Task: estimate the r2SCAN meta-GGA result for the HfTi5C3(001) surface (C2/m, no. 12).
Answer: surface energy γ 2.53 J m-2

Task: estimate the r2SCAN meta-GGA result for Gd2CF2 (P-3m1, no. 164).
Answer: maximum phonon frequency 560 1/cm, highest zone-center longitudinal optical phonon frequency 553 1/cm, mean phonon frequency 241 1/cm, first-moment Debye temperature 462 K, max. phononic bandgap width 0 1/cm and zero-point vibrational energy 44.8 meV atom⁻¹

Task: estimate the r2SCAN meta-GGA result for Ca3Pd2Si2 (Pbcm, no. 57).
Answer: Ca 3d projected DOS at the Fermi level (states/eV per Ca atom) 0.21, Pd 4d projected DOS at the Fermi level (states/eV per Pd atom) 0.18 and Si 3p projected DOS at the Fermi level (states/eV per Si atom) 0.42

Task: estimate the r2SCAN meta-GGA result for YHfSbO6 (P-31c, no. 163).
Answer: Y c-axis RMS displacement at 298 K 0.063 Å, rms thermal displacement of Y atoms normal to the c axis at 298 K 0.072 Å, Hf c-axis RMS displacement at 298 K 0.082 Å, rms thermal displacement of Hf atoms normal to the c axis at 298 K 0.057 Å, Sb c-axis RMS displacement at 298 K 0.065 Å and rms thermal displacement of Sb atoms normal to the c axis at 298 K 0.054 Å

Task: estimate the r2SCAN+rVV10 shifted to the HSE06 gap result for Cs3Bi2Br6Cl3 (P-3m1, no. 164).
Answer: RI at 589 nm (polarization ⊥ c) 2.12 and real part of the refractive index for E ∥ c at 589 nm 2.10

Q: What does r2SCAN meta-GGA give for YNiGa5 (P4/mmm)?
A: The V/N is 17.2 Å³ per atom.

Task: estimate the r2SCAN meta-GGA result for the 119Sn Mössbauer spectrum of Mg6AgSn (P4/mmm, no. 123).
Answer: chemical isomer shift of tin relative to SnO2 or CaSnO3 2.08 mm/s, quadrupole splitting ΔE_Q of Sn -0.62 mm/s, EFG V_zz (Sn) 7.45 ×10²¹ V/m² and electric field gradient asymmetry η at the tin nucleus 0.00

Q: What does DFT (PBEsol) give for a (11-20) film of BaSrCu2Si2 (about 8 Å thick, with Cs for the outermost Ba)?
A: The mean nearest-neighbour (NN) spacing is 2.598 Å, the thickness d from the bottommost to the topmost atom is 7.878 Å and the substituent–host NN distance in the slab is 3.633 Å.

Task: estimate the r2SCAN meta-GGA result for Hf vacancy in monoclinic HfO2 (P21/c) (remark: v_Hf(+1) can rearrange into a lower defect; the host may rearrange around v_Hf(+1); a lower state of v_Hf(+1) may be missing; the host may rearrange around v_Hf(0)).
Answer: ε(+/0) − E_v -0.04 eV

Task: estimate the r2SCAN+rVV10 with HSE06 band edges result for the InP(110)/cubic CdS(110) heterojunction.
Answer: barrier height for holes going from the film to the substrate 0.884 eV and barrier height for electrons going from the substrate to the film 0.156 eV
In experiments on the interface of InP with CdS, the valence band offset is 0.77 eV (in size, (100) face, crystalline CdS on InP(100), photoemission) and the conduction band offset is 0.3 eV (in size, (100) face, crystalline CdS on InP(100), photoemission).

Q: What does r2SCAN meta-GGA give for ScNiSn2 (Cmcm, no. 63)?
A: The ⟨V_Bader⟩(Sc) is 13.8 Å³, the ⟨V_Bader⟩(Ni) is 17.0 Å³ and the ⟨V_Bader⟩(Sn) is 26.0 Å³.

Q: What does PET-MAD-S 1.6 (machine-learned potential) give for LaHS2 (P21/m, no. 11) (remark: without LO-TO splitting)?
A: The top zone-centre optical mode is 2673 1/cm.

Q: What does r2SCAN meta-GGA give for the Cu3PSe3S(010) surface (Cm, no. 8) (outermost layer half a plane of CuSe, subsurface CuPSeS)?
A: The work function φ is 5.39 eV.

Q: What does r2SCAN+U give for MnGeTeO6 (P312, no. 149) (at 600 K)?
A: The phonon thermal conductivity is 5.1 W m⁻¹ K⁻¹, the lattice contribution to thermal conductivity in the isotopically pure limit is 5.1 W m⁻¹ K⁻¹, the lattice thermal conductivity κ_L for 100 nm grains is 4.0 W m⁻¹ K⁻¹, the lattice thermal diffusivity (D_lat) is 1.5 mm²/s, the C_V per unit volume is 3.32 MJ/(m³ K) and the heat-capacity-weighted phonon–phonon linewidth in per cent of frequency is 2.7.

Q: What does r2SCAN+rVV10 give for Na2TlSnBr6 (R3, no. 146)?
A: The nearest-neighbour Sn–Br distance is 2.78 Å, the nearest-neighbour Na–Br distance is 2.90 Å and the nearest-neighbour Tl–Br distance is 3.17 Å.

Task: estimate the r2SCAN meta-GGA result for La2IrAgGe4 (Amm2, no. 38).
Answer: 400–700 nm absorption cross section per volume of a sphere in water in the small-particle limit 16 μm²/μm³ and 700–1350 nm absorption cross section per volume of a sphere in water in the small-particle limit 5.8 μm²/μm³

Task: estimate the HSE06 hybrid DFT result for Na2W2O7 (Cmce, no. 64).
Answer: V/N 14.6 Å³ per atom
As measured, it has a volume of 14.36 Å³/atom (diffraction).

Task: estimate the r2SCAN meta-GGA result for Zn2MnWN4 (I-42m).
Answer: shear modulus μ 60.2 GPa, elastic modulus 160 GPa, lateral contraction ratio ν 0.33, density ρ 7.14 g/cm^3, bulk modulus 153 GPa and universal anisotropy factor A_U 0.52

Q: What does r2SCAN meta-GGA give for PbMgOsO6 (P312, no. 149)?
A: The occupation n_2p per O atom is 4.9 and the O 2p-band center vs. E_F (occupied states) is -3.59 eV.

Q: What does r2SCAN+U give for a random alloy of Mg1.75Ni0.25V2O7 (P21/c, no. 14)?
A: The average Ni–O nearest-neighbor distance is 2.06 Å and the average Mg–O nearest-neighbor distance is 2.08 Å.

Q: What does HSE06 + spin-orbit coupling give for electrons in vacancy-ordered double perovskite Rb2TiBr6?
A: The S at carrier concentration 1e+18 cm⁻³ and T = 900 K is -821 μV/K, the S at carrier concentration 1e+19 cm⁻³ and T = 900 K is -623 μV/K, the S at carrier concentration 1e+20 cm⁻³ and T = 900 K is -424 μV/K and the S at carrier concentration 1e+21 cm⁻³ and T = 900 K is -225 μV/K.

Q: What does DFT-LDA give for ZrZnSnAl (Pmmm, no. 47)?
A: The V/N is 17.7 Å³ per atom.

Q: What does r2SCAN+rVV10 with HSE06 band edges give for the Sc2S3(001)/tetragonal GeO2(100) heterojunction?
A: The barrier height for holes going from the film to the substrate is 2.89 eV and the barrier height for electrons going from the substrate to the film is 1.07 eV.

Q: What does r2SCAN meta-GGA give for the YRh4B4(101) surface (P42/nmc, no. 137) (outermost layer half a plane of Y, subsurface B)?
A: The surface energy γ is 2.23 J m-2.